compound & space group & system & observed & method & remark & result \\
\hline
CdSbAt & P2_1/m & - & - & r2SCAN+rVV10 & - & a-axis hole effective mass 0.24 m₀; b-axis hole mass mh,b 2.5 m₀; effective mass of holes along c* 5.2 m₀ \\
ordered CdGeAs0.5P1.5 & C2 & - & - & r2SCAN with spin–orbit coupling & The undoped crystal's own electrons and holes change the coefficient by 10 μV/K or more up to 10¹⁸ per cm³ at 900 K, and the second set's often at heavier doping and lower temperature too. Those values hang on the gap, and on giving electrons and holes the same relaxation time. r2SCAN usually makes a gap too narrow. HSE06 gives these bands a gap of 1.34 eV & intrinsic Seebeck coefficient at 600 K with DOS scattering -781 μV K⁻¹; intrinsic Seebeck coefficient at 900 K with DOS scattering -520 μV K⁻¹ \\
Co4AsP3 & Pm & - & - & HSE06 & - & maximum absolute local magnetic moment on Co (atomic-sphere integration) 0.87 μ_B \\
BaLaPd2P2 & P-3m1 & (0001) plane strained biaxially by -2.4% & - & SG4 & - & electronic density of states near the Fermi level (within about 0.2 eV) 0.279 states/eV per atom; energy difference ΔE with respect to the unstrained lattice 18.21 meV per atom; average in-plane normal stress (+ tensile, − compressive) -5.716 GPa \\
In5Sb6 & P-3m1 & - & - & r2SCAN+rVV10 & - & density 5.71 g/cm3; energy above the convex hull of competing phases 127 meV per atom; cohesive energy (E_coh) 2.78 eV atom⁻¹; total density of states (TDOS) at EF 0.16 per eV per atom \\
SrTe2 & Pa-3 & - & - & r2SCAN+U+rVV10 & - & modulus of elasticity in shear 7 GPa; Young's modulus (Y) 20 GPa \\
Cs2PdSeS & Imm2 & - & - & r2SCAN+rVV10 & - & electron effective mass m* 1.60 m₀ \\
C8H22I6N2Sn2 & C2/c & 119Sn Mössbauer resonance & - & r2SCAN+rVV10 & - & isomer shift (IS) at the Sn site relative to CaSnO3 or SnO2 3.83 mm/s; Sn Mössbauer ΔEQ 0.64 mm/s; principal EFG component Vzz at the Sn site -7.64 ×10²¹ V/m²; EFG asymmetry parameter η at the Sn site 0.19 \\
monolayer ZrS2 on Cu(100) & - & - & - & r2SCAN+rVV10 & - & energy per unit area to separate the interface into unrelaxed slabs 1.215 J/m2; vertical distance between the monolayer and the surface 2.125 Å; contact work function 4.680 eV; vacuum-level shift ΔE_vac upon sheet adsorption 0.572 eV \\
Tl5USe5 & C2/m & - & - & r2SCAN+rVV10 & - & b-axis hole mass mh,b 0.54 m₀; effective mass of holes at 3° to the c-axis 2.2 m₀; mh at 3° to the (100) plane normal 10 m₀ \\
Cs2Sn2SeS2 & C2/m & - & - & r2SCAN+rVV10 & - & Cs 5p orbital occupancy per atom 6.0; occupied Cs 5p band center relative to the valence band maximum -9.25 eV; Sn 5s orbital occupancy per atom 1.7; occupied Sn 5s band center relative to the valence band maximum -6.52 eV; Sn 5p orbital occupancy per atom 2.0; Se 4p orbital occupancy per atom 4.9 \\
Ga3PAs2 & Cmc2_1 & - & - & HSE06 & - & theoretical smallest direct gap 1.721 eV \\
Ti2Ta2C3 & C2/m & - & - & r²SCAN & - & plasma frequency 3.32 eV; √⟨v_F²⟩ 4.19 ×10⁵ m/s; interconnect figure of merit ρλ 20.1 ×10⁻¹⁶ Ω m²; lowest plasma frequency ωp 2.69 eV; maximum plasma frequency 3.95 eV; resistivity × MFP along the best axis 15.0 ×10⁻¹⁶ Ω m² \\
orthorhombic scandium tungstate & - & - & density 4.49 g/cm³, formation enthalpy -4657 kJ/mol, or -2.839 eV/atom & r²SCAN & - & E_above_hull 0.0 meV per atom; cohesive energy (E_coh) 6.68 eV atom⁻¹; density 4.43 g/cm3; heat of formation with spin-orbit effects included -2.786 eV atom⁻¹ \\
Sr4In3 & C2/c & - & - & r²SCAN & - & formation energy per atom -0.45 eV atom⁻¹ \\
platinum manganese & Pmma & - & MnPt (P4/mmm): volume 14.66 Å³/atom (diffraction) & MACE-MPA-0 (machine-learned potential) & not the ground state & V/N 15.1 A^3/atom \\